Computed values

1. Ag$_{6}$PO$_{5}$Br (F$\bar{4}$3m, No. 216): DFT-PBEsol N(E) within ~0.4 eV of E$_{F}$ 0.440 states/eV per atom
2. MoTa$_{4}$Si$_{3}$C$_{8}$ (P3m1, No. 156), neutral silicon vacancy (V$_{\mathrm{Si}}$) (site 2 of 3), periodic cell with 48 atoms: DFT-PBEsol N(E) within ~0.4 eV of E$_{F}$ 0.384 states/eV per atom
3. SnPb$_{5}$S$_{5}$Te (P3m1, No. 156): LDA (VWN) N(E) within ~0.4 eV of E$_{F}$ 0.091 states/eV per atom
4. platinum ditelluride (P$\bar{3}$m1, No. 164), sodium atom occupying a platinum lattice site (Na$_{\mathrm{Pt}}$), on 1 of 9 sublattice sites: DFT-r2SCAN (remark: doubtful: it relaxed to a cell whose proportions differ from the given one's by over 8%) N(E) within ~0.4 eV of E$_{F}$ 0.426 states/eV per atom
5. LaZrNi4Ga2 (P-6m2), Sn substituting for Ga, 1 in 8: DFT-PBEsol N(E) within ~0.4 eV of E$_{F}$ 0.702 states/eV per atom
6. Ti2GaC MAX phase (P63/mmc): DFT-PBEsol N(E) within ~0.4 eV of E$_{F}$ 0.382 states/eV per atom
7. AuSb$_{3}$Se$_{3}$ (P2$_{1}$/m, No. 11), bismuth atom occupying an antimony lattice site (Bi$_{\mathrm{Sb}}$) (next to 2 Au and 3 Se), on 1 of 12 sublattice sites: OFR2 N(E) within ~0.4 eV of E$_{F}$ 0.359 states/eV per atom
8. Pt$_{6}$Te$_{5}$S (R32, No. 155): DFT (LDA) N(E) within ~0.4 eV of E$_{F}$ 0.540 states/eV per atom
9. MoGeO$_{2}$ (C2/m, No. 12), constrained to the MoSnO$_{2}$ lattice: rVV10 N(E) within ~0.4 eV of E$_{F}$ 0.540 states/eV per atom, maximum zone-centre phonon frequency ω$_{max}$ of the modelled cell 442.1 1/cm, largest on-site spin moment 1.417 Bohr magnetons
10. Pb$_{3}$La$_{5}$S (P6$_{3}$/mcm, No. 193): vdW-DF3-opt2 N(E) within ~0.4 eV of E$_{F}$ 0.751 states/eV per atom
11. cubic dititanium carbide, yttrium atom occupying a titanium lattice site (Y$_{\mathrm{Ti}}$), doped with 12.5% yttrium: DFT-HSE06 N(E) within ~0.4 eV of E$_{F}$ 0.407 states/eV per atom
12. MnCoCaGe$_{2}$ (I$\bar{4}$m2, No. 119): r2SCAN+rVV10 (remark: doubtful) N(E) within ~0.4 eV of E$_{F}$ 0.412 states/eV per atom, spin polarisation in the vicinity of the Fermi level 4.83 %, largest on-site spin moment 3.439 Bohr magnetons
13. SnMn$_{2}$YSi (I4mm, No. 107), uniaxial [110] strain of +2%: DFT-PBEsol N(E) within ~0.4 eV of E$_{F}$ 0.574 states/eV per atom, largest on-site spin moment 2.167 Bohr magnetons, strain energy 3.760 meV atom⁻¹, axial stress under uniaxial loading (tensile positive) 3.509 GPa
14. indium(III) antimonide (Cmcm, No. 63), under 4 GPa pressure: DFT-r2SCAN N(E) within ~0.4 eV of E$_{F}$ 0.318 states/eV per atom
15. Ag$_{5}$SrSe$_{4}$ (Immm, No. 71), neutral silver vacancy (V$_{\mathrm{Ag}}$) (4-fold site), periodic cell with 30 atoms: DFT-HSE06 N(E) within ~0.4 eV of E$_{F}$ 0.340 states/eV per atom
16. trigonal K$_{3}$TiTa$_{2}$O$_{9}$ (P$\bar{3}$m1, trigonal), neutral oxygen vacancy defect (Vac$_{\mathrm{O}}$) (next to 1 Ta and 1 Ti), cell size N$_{atoms}$ = 30: r2SCAN+rVV10 N(E) within ~0.4 eV of E$_{F}$ 0.000 states/eV per atom
17. Ta$_{5}$Zr$_{3}$N$_{6}$ (C2/m, No. 12): AM05 N(E) within ~0.4 eV of E$_{F}$ 0.451 states/eV per atom
18. Cu$_{3}$BaO$_{4}$ (Cmmm, No. 65), bismuth atom occupying a copper lattice site (Bi$_{\mathrm{Cu}}$) (site 2 of 2), on 1 of 12 sublattice sites: DFT-PBEsol (remark: doubtful: the moment doesn't fit the electron count, so bands are partly filled on this k-mesh) N(E) within ~0.4 eV of E$_{F}$ 0.306 states/eV per atom, spin polarisation in the vicinity of the Fermi level -3.38 %, total spin magnetic moment of the cell 0.714 Bohr magnetons, largest on-site spin moment 0.347 Bohr magnetons
19. titanium mononitride (P$\bar{6}$2m, No. 189): DFT-r2SCAN N(E) within ~0.4 eV of E$_{F}$ 0.658 states/eV per atom
20. manganese mononitride (I4/mmm, No. 139): DFT-HSE06 N(E) within ~0.4 eV of E$_{F}$ 0.205 states/eV per atom, largest on-site spin moment 3.744 Bohr magnetons [measured: MnN (theta-MnN, tetragonally distorted NaCl type, I4/mmm): ordered moment = 3.3 μB (for Mn, 300 K, neutron powder diffraction)]
21. SnPd7Te8 (Cm), far pair: r2SCAN+SOC N(E) within ~0.4 eV of E$_{F}$ 0.538 states/eV per atom
22. Sr2CuO2ClBr (I4mm), La substituting for Sr (site 1 of 2), 1 in 10: DFT-HSE06 N(E) within ~0.4 eV of E$_{F}$ 0.079 states/eV per atom
23. InLu$_{3}$C (Pm$\bar{3}$m, No. 221): DFT-r2SCAN (remark: doubtful: the average over energy may be far from the value at the Fermi level itself, and can even change the other way) N(E) within ~0.4 eV of E$_{F}$ 0.163 states/eV per atom
24. Al$_{5}$NiLa$_{3}$ (P31m, No. 157), tin atom occupying an aluminum lattice site (Sn$_{\mathrm{Al}}$) (9-fold site), on 1 of 15 sublattice sites: r2SCAN+rVV10+SOC N(E) within ~0.4 eV of E$_{F}$ 0.588 states/eV per atom